{"compound": "Sr4YSe5", "space_group": "I4/m", "system": "neutral Se vacancy (next to 4 Sr and 2 Y), 30 atoms per supercell", "method": "HSE06", "average DOS within approximately ±0.4 eV of the Fermi level [states/eV per atom]": 0.283}
{"compound": "Ti3SiN2", "space_group": "P6_3/mmc", "system": "neutral interstitial O, 48 atoms per supercell", "method": "PBEsol", "average DOS within approximately ±0.4 eV of the Fermi level [states/eV per atom]": 0.382}
{"compound": "TaNbNi2", "space_group": "Imma", "method": "HSE06", "average DOS within approximately ±0.4 eV of the Fermi level [states/eV per atom]": 0.452, "Hill shear modulus [GPa]": 87.76, "polycrystalline Young's modulus (Hill) [GPa]": 232.4, "ω_max(Γ) of the simulation cell [cm⁻¹]": 249.8, "mixing energy relative to TaNi and NbNi in the P4/nmm structure [meV per atom]": -0.733, "ν_H": 0.324}
{"compound": "YPtAs", "space_group": "P63/mmc", "method": "r2SCAN", "average DOS within approximately ±0.4 eV of the Fermi level [states/eV per atom]": 0.242}
{"compound": "Ga2AlN2Sb", "space_group": "P6_3mc", "system": "0.5 GPa", "method": "r²SCAN+D3(BJ)", "remark": "doubtful", "average DOS within approximately ±0.4 eV of the Fermi level [states/eV per atom]": 0.180}
{"compound": "HfMnIr2", "space_group": "Pmmm", "system": "neutral Ir vacancy (site 1 of 2), 32 atoms per supercell", "method": "r2SCAN", "average DOS within approximately ±0.4 eV of the Fermi level [states/eV per atom]": 0.332, "spin polarization P close to the Fermi level [%]": -5.37, "net magnetic moment of the simulation cell (spin only) [μB]": 0.744, "largest local magnetic moment (spin contribution) [μB]": 3.975}
{"compound": "KCoF3", "space_group": "P4/mmm", "system": "+0.75% [001] uniaxial strain", "method": "PBEsol", "average DOS within approximately ±0.4 eV of the Fermi level [states/eV per atom]": 0.685, "largest local magnetic moment (spin contribution) [μB]": 2.635, "ΔE vs. the undeformed cell [meV per atom]": 0.145, "axial stress under uniaxial loading (tensile positive) [GPa]": 0.843, "measured": "unstrained KCoF3 (P4/mmm): ordered moment = 3.33 μB (powder, for Co, neutron diffraction)"}
{"compound": "PuSi3", "space_group": "P4/mmm", "method": "r2SCAN", "average DOS within approximately ±0.4 eV of the Fermi level [states/eV per atom]": 0.681, "Hill shear modulus [GPa]": 83.05, "polycrystalline Young's modulus (Hill) [GPa]": 195.4, "elastic stiffness c11 [GPa]": 210.9, "elastic stiffness c12 [GPa]": 47.38, "elastic stiffness c13 [GPa]": 46.12}
{"compound": "IrO3", "space_group": "R-3c", "method": "r2SCAN", "average DOS within approximately ±0.4 eV of the Fermi level [states/eV per atom]": 0.532}
{"compound": "ZrTi2Pd5", "space_group": "P4mm", "method": "PBEsol", "average DOS within approximately ±0.4 eV of the Fermi level [states/eV per atom]": 0.713, "energy difference ΔE with respect to the Imm2 ordered configuration [meV per atom]": 9.732}
{"compound": "Ta2Se", "space_group": "P4/nmm", "system": "As substituting for Ta (14-fold site), 1 in 16", "method": "r2SCAN", "average DOS within approximately ±0.4 eV of the Fermi level [states/eV per atom]": 0.537}
{"compound": "Zn2Au10Ga9Sb9", "space_group": "P3", "system": "far pair", "method": "HSE06", "average DOS within approximately ±0.4 eV of the Fermi level [states/eV per atom]": 0.306}
{"compound": "Sn2Ge3", "space_group": "C2", "system": "Sb substituting for Sn (next to 2 Ge and 2 Sn), 1 in 12", "method": "SOGGA", "average DOS within approximately ±0.4 eV of the Fermi level [states/eV per atom]": 0.188}
{"compound": "Mg2HfPt3", "space_group": "P-3m1", "system": "neutral Mg vacancy (next to 3 Hf, 3 Mg and 8 Pt), 36-atom cell", "method": "PBEsol", "average DOS within approximately ±0.4 eV of the Fermi level [states/eV per atom]": 0.464}
{"compound": "Hf2Ta3Nb3C8", "space_group": "C2/m", "system": "Zr-on-Hf substitution, site fraction 1/4", "method": "HSE03", "average DOS within approximately ±0.4 eV of the Fermi level [states/eV per atom]": 0.274}
{"compound": "Fe3Ga", "space_group": "Pm-3n", "method": "vdW-DF2", "average DOS within approximately ±0.4 eV of the Fermi level [states/eV per atom]": 0.806, "spin polarization P close to the Fermi level [%]": -14.07, "largest local magnetic moment (spin contribution) [μB]": 2.209, "measured": "Fe3Ga (Fm-3m): ordered moment = 2.18 μB (for Fe, 298 K, site D)"}